Cs2 Li1 Mn1 O4 (Cmc2<sub>1</sub>, #36), T = 300 K by r²SCAN+U -> median mean free path (MFP) of heat-conducting phonons 11 nm, v<sub>median</sub> of heat-carrying phonons 1.6 km/s, median phonon lifetime (heat-carrying modes) 6.0 ps
Ag1 Pd6 Pt1 (Fm-3m, #225) by PBEsol -> lowest ω<sub>opt</sub>(Γ) (< 0 if imaginary) 94.29 1/cm, electron-phonon coupling strength λ 0.284, electron mean free path at room temperature 7.524 nm
Cl18 Cs1 Er1 Ta6 (P-31c, #163) by r²SCAN+rVV10 (remark: 4f levels left out) -> E<sub>hull</sub> 0.0 meV per atom, theoretical density 5.39 g/cm^3, ΔH<sub>f</sub> (incl. SOC) -1.833 eV/atom
Ag1 Bi1 Pd4 (C2/m, #12) by r2SCAN -> average interband dielectric loss factor ε″ over the 800–2500 nm band 44
alpha-gadolinium sesquisulfide by r2SCAN -> compression modulus 82 GPa
O6 Sn1 Sr1 Tc2 (R3, #146) by HSE06 -> magnetic moment per atom 0.00 μ_B/atom
ZrPtGa (P63/mmc) by PBEsol -> lowest ω<sub>opt</sub>(Γ) (< 0 if imaginary) 65.50 1/cm
Ga2 Ni6 Sm3 (Im-3m, #229) by r2SCAN -> number of interstitial electrons per formula unit 0.05
AuInAs2 (C2/m) by r2SCAN -> elastic tensor component C<sub>11</sub> 165 GPa, elastic tensor component C<sub>12</sub> 30.4 GPa, elastic tensor component C<sub>13</sub> 34.0 GPa, elastic tensor component C<sub>22</sub> 105 GPa, elastic tensor component C<sub>23</sub> 46.0 GPa, elastic tensor component C<sub>33</sub> 64.7 GPa
Ge1 Mg1 Te2 (R-3m, #166), H<sub>i</sub> center by DD-RSH-CAM -> (+/−) level relative to the valence band maximum 0.19 eV, (+/−) level's depth below the conduction band minimum 0.31 eV
aluminum nitride, N<sub>i</sub> center by HSE06 -> metastable (2−/3−) level relative to the valence band maximum 4.20 eV, metastable (2−/3−) level's depth below the conduction band minimum 1.39 eV
Fe2 K1 O8 P2 (P2<sub>1</sub>/c, #14) by HSE06 -> size of the largest magnetic moment inside any iron atomic sphere 4.09 μB
Ni4 Rh1 Ta1 (F-43m, #216) by r2SCAN -> DOS within ~0.4 eV of E<sub>F</sub> 1.034 states/eV per atom
CuPt-ordered In<sub>0.5</sub>Ga<sub>0.5</sub>P, C<sub>P</sub> center, position 3a, x/a = 0, y/b = 0, z/c = 0.62 by r²SCAN with HSE06 band edges -> (0/−) level relative to the valence band maximum 0.04 eV, (0/−) level's depth below the conduction band minimum 1.45 eV
C2 Hf4 O1 (C2/m, #12) by r2SCAN -> elastic tensor component C<sub>11</sub> 330 GPa, elastic tensor component C<sub>12</sub> 112 GPa, elastic tensor component C<sub>13</sub> 125 GPa, elastic tensor component C<sub>22</sub> 417 GPa, elastic tensor component C<sub>23</sub> 73.6 GPa, elastic tensor component C<sub>33</sub> 374 GPa
half-Heusler HfRhSb (F-43m), at 300 K by r2SCAN -> phonon frequency below which 50% of the heat is carried 78 1/cm, phonon frequency below which 90% of the heat is carried 148 1/cm
ordered Na<sub>0.5</sub>Li<sub>1.5</sub>Si<sub>3</sub> (Pnma, #62) by r²SCAN + SOC (remark: The undoped crystal's own electrons and holes change the coefficient by 10 μV/K or more up to 10¹⁸ per cm³ at 300 K, up to 10¹⁹ at 600 K and up to 10²⁰ at 900 K, and the second set's often at heavier doping and lower temperature too. Those values hang on the gap, and on giving electrons and holes the same relaxation time. r2SCAN usually makes a gap too narrow. HSE06 gives these bands a gap of 0.47 eV) -> conductivity-to-relaxation-time ratio (undoped, a direction, 300 K) 0.020 ×10¹⁸ per Ω m s, conductivity-to-relaxation-time ratio (undoped, a direction, 600 K) 0.59 ×10¹⁸ per Ω m s, conductivity-to-relaxation-time ratio (undoped, a direction, 900 K) 2.1 ×10¹⁸ per Ω m s, intrinsic σ/τ along b at room temperature 0.012 ×10¹⁸ per Ω m s, intrinsic σ/τ along b at 600 K 0.44 ×10¹⁸ per Ω m s, intrinsic σ/τ along b at 900 K 1.9 ×10¹⁸ per Ω m s
La1 Pt1 Si1 (I4<sub>1</sub>md, #109), (001)-plane biaxial strain: -0.5% by SCAN+rVV10 -> DOS within ~0.2 eV of E<sub>F</sub> 0.627 states/eV per atom, strain energy 0.669 meV per atom, avg. in-plane stress (+ = tension) -0.846 GPa
Al1 La2 O6 Sc1 (P2<sub>1</sub>/c, #14), H<sub>i</sub> center, in the growth limit that most favours this defect by r²SCAN with HSE06 band edges -> E<sub>form</sub> at the VBM (q = +1) -1.17 eV, E<sub>form</sub> at the VBM (q = -1) 6.52 eV
Re1 S6 Ta2 (Cm, #8) by rev-vdW-DF2 -> DOS within ~0.2 eV of E<sub>F</sub> 0.378 states/eV per atom
amorphous Dy2Si2O7 on GaN by r²SCAN with hybrid band edges (remark: a learned potential made the glass; 4f levels left out) -> valence-band offset ΔE<sub>v</sub> (barrier for holes from GaN into Dy<sub>2</sub>Si<sub>2</sub>O<sub>7</sub>) 1.16 eV
Ga2 Ge1 Ni3 (P6/mmm, #191) by r2SCAN -> ΔE<sub>f</sub> -0.32 eV/atom
Ac1 Al1 Ba2 O5 (I4/mcm, #140) by PBEsol ΔSCF, scaled to measurement (remark: in a strongly distorted host) -> predicted lowest Ce³⁺ 4f → 5d excitation energy 3.72 eV
F6 Mn1 Nb1 (Fm-3m, #225) by r²SCAN+DMFT at 600 K -> magnetic-ion contribution to the states at the poorer edge of the DMFT gap (0 if there is no gap or a wide band sets it) 85 %